Simulation summary

ilmenite CdTiO3
functional: DFT (PBEsol)
E_f: -2.37 eV atom⁻¹
observed: formation enthalpy = -1231 kJ/mol (298 K, Barin's thermochemical tables)